{"compound": "Sr5Nb4O15", "space_group": "P-3c1", "method": "r²SCAN", "volume [Å³ per atom]": 13.3, "observed": "volume 13.30 Å³/atom (293 K, diffraction)"}
{"compound": "Ca4Pd3Sb8", "space_group": "P-4m2", "method": "r2SCAN+rVV10", "absorption of a small sphere in water (400 to 700 nm) [μm²/μm³]": 38, "absorption of a small sphere in water (700 to 1350 nm) [μm²/μm³]": 4.4}
{"compound": "NbPt12Al3", "space_group": "P4/mmm", "system": "In substituting for Al (site 2 of 2), 1 in 6", "method": "HISS", "density of states within about 0.4 eV of the Fermi level [states/eV per atom]": 0.339}
{"compound": "LiNiVO4", "space_group": "Imma", "method": "Boltzmann equation in r2SCAN+U", "remark": "without scattering by spins", "ratio of the best direction's lattice thermal conductivity to the worst's at 300 K by the Boltzmann equation in r2SCAN+U": 1.45, "lattice thermal conductivity in its worst direction at 300 K by the Boltzmann equation in r2SCAN+U [W/(m K)]": 7.22, "mean lattice thermal conductivity in r2SCAN+U at 300 K [W/(m K)]": 8.87}